Calculated properties

Ba2AlSbSe5 (space group Cmc2_1)
functional: HSE06
electronic contribution to the dielectric constant: 6.95
refractive index (RI): 2.64
birefringence Δn: 0.323
optical reflectivity at photon energies below E_g: 0.203
electronic polarizability α_e: 41.7 Å³ per formula unit

Na2CaUF8 (space group I-4m2)
functional: r²SCAN+U shifted to the HSE06 gap
static index of refraction (electronic only): 1.49
electronic contribution to the dielectric constant: 2.22
refractive index at 589 nm: 1.50
static electronic birefringence: 0.014
589 nm birefringence: 0.015
ν_d: 77

MoGeSi (space group P-62m)
functional: PBEsol
remark: without LO-TO splitting
ω_max(Γ): 382 cm^-1

RbYNiS3 (space group P21/m)
functional: HSE06
calculated minimum direct energy gap: 1.98 eV

SrNiRhSn2 (space group P4/nmm), neutral missing Sr atom (V_Sr), Sr-rich
functional: r2SCAN
unrelaxed E_form: 3.64 eV
total magnetic moment change ΔM: 0.0 Bohr magnetons

Sr2LaZn6 (space group P6/mmm)
functional: r2SCAN
L* value: 85
CIELAB a* (+ red, − green): 2
b*: 5
CIELAB chroma: 5

Sb2OSSe (space group C2/m)
functional: rev-vdW-DF2
remark: doubtful: it includes the strain energy of another functional's geometry
formation energy: -0.7 eV per atom

Ni2InSe2S (space group Cc)
functional: r2SCAN
shear modulus: 24.0 GPa
elastic modulus (E): 63.8 GPa
Poisson's ratio σ: 0.33
density ρ: 5.50 g/cm^3
modulus of hydrostatic compression: 62.0 GPa
A^U: 0.99

Sr3PtGa10O20 (space group C2/m)
functional: r2SCAN
wavenumber of the highest-lying longitudinal polar phonon: 848 cm^-1

LiTaO2 (space group P6_3/mmc)
functional: r2SCAN
lattice thermal conductivity along the most conductive direction at 300 K (BTE, r2SCAN): 36.02 W/(m K)

film of FeSn on AlGaAs2 (110)
functional: r²SCAN with HSE06 band edges
remark: this method failed its lab check
E_c − E_F at the interface: 0.86 eV
E_F − E_v at the interface: 0.88 eV

C2H14Cl2CuN10O14 (space group P-1)
functional: HSE06
highest Cu on-site moment magnitude within atom-centered spheres: 0.73 Bohr magnetons

C7H17EuO11 (space group P-1)
functional: r²SCAN+rVV10
effective density of states in the valence band at 300 K: 1.4e+21 per cm³
splitting between the top valence band and the next same-spin band: 0.00 eV
energy offset to the valence-band maximum of the other spin channel: 0.15 eV

Cu6GeWS8 (space group P63mc), at 600 K
functional: r2SCAN
a-axis phonon thermal conductivity κ_ph: 2.9 W/(m K)
κ_L along b: 2.9 W/(m K)
κ_L,c: 2.3 W/(m K)

Zn4In2O7 (space group P63/mmc)
functional: r2SCAN
ε_s: 13

Na2YScTe4 (space group P2/m)
functional: r2SCAN
formation energy: -1.5 eV per atom

Cd4SeS3 (space group Pmn21), S on Cd's site, site 2a at 0 0.82 0.48
functional: r²SCAN+rVV10 with HSE06 band edges
unpaired electron number in the q = +2 state: 0.00
unpaired electron number in the q = +1 state: 1
unpaired electron number in the q = 0 state: 0.00
unpaired electron number in the q = -1 state: 1
unpaired electron number in the q = -2 state: 0.00

zincblende CdTe (110) surface (space group F-43m)
functional: r²SCAN+rVV10
surface electron affinity E_ea calculated with a semilocal XC functional: 4.33 eV
E_vac − E_VBM (semilocal DFT): 5.51 eV
experiment: surface ionisation energy 5.78 eV ((110) face); CdTe (zinc blende, F-43m): surface electron affinity 4.3 eV

CsK2V3F12 (space group P-1)
functional: r²SCAN+U
NN V–F separation: 1.86 Å
NN K–F separation: 2.51 Å
NN Cs–F separation: 2.80 Å

TiMnPdCd (space group Pmmm), +0.75% equibiaxial strain in (010)
functional: PBEsol
remark: doubtful
electronic density of states near the Fermi level (within about 0.2 eV): 0.833 states/eV per atom
mean carrier speed at the Fermi energy: 2.674 10⁵ m/s
spin polarisation in the vicinity of the Fermi level: -50.36 %
maximum local spin moment: 2.487 Bohr magnetons
E_strain: 0.657 meV atom⁻¹
⟨σ_∥⟩ (tension positive): 1.046 GPa

LiCaSn (space group P-6m2)
functional: r2SCAN
shear modulus: 28.7 GPa
elastic modulus (E): 67.7 GPa
Poisson's ratio σ: 0.18
density ρ: 3.67 g/cm^3
modulus of hydrostatic compression: 34.8 GPa
A^U: 0.06

ZrTaAg (space group P4/nmm)
functional: PBEsol
lowest optical phonon frequency at Γ (imaginary shown as negative): 78.41 cm^-1
ab-plane electron-phonon resistivity at 300 K: 24.18 micro-ohm cm
ρ_ph(300 K) along c: 35.62 micro-ohm cm
electron-phonon coupling constant λ: 0.573
mean free path of electrons at 300 K: 4.265 nm

orthorhombic BeSiN2 (space group Pna21), interstitial N, in the growth that favours it most
functional: r²SCAN with HSE06 band edges
formation energy E_f of the defect with charge +3 for a Fermi level at the top of the valence band: 3.63 eV
formation energy E_f of the defect with charge +2 for a Fermi level at the top of the valence band: 3.61 eV
formation energy E_f of the defect with charge +1 for a Fermi level at the top of the valence band: 4.45 eV
formation energy E_f of the defect with charge 0 for a Fermi level at the top of the valence band: 6.84 eV
formation energy E_f of the defect with charge -1 for a Fermi level at the top of the valence band: 10.34 eV
formation energy E_f of the defect with charge -2 for a Fermi level at the top of the valence band: 16.56 eV

YTiSi (space group P4/nmm)
functional: r2SCAN
mean atomic volume: 21 Å³ per atom